{"compound": "BaB2O2F4", "space_group": "C2", "method": "HSE06", "atomic volume [Å³ per atom]": 13.1}
{"compound": "B1 KI", "system": "P = 4 GPa", "method": "RPBE", "atomic volume [Å³ per atom]": 39.2, "experiment": "KI (Fm-3m) at ambient pressure: volume = 44.09 Å³/atom (diffraction)"}
{"compound": "wurtzite GaN", "space_group": "P63mc", "system": "-3% biaxial strain in the (0001) plane", "method": "SCAN", "atomic volume [Å³ per atom]": 10.9, "experiment": "unstrained GaN (P63mc): volume = 11.52 Å³/atom (diffraction)"}
{"compound": "Mg4Fe3O7", "space_group": "R-3m", "method": "r2SCAN+rVV10", "atomic volume [Å³ per atom]": 9.4}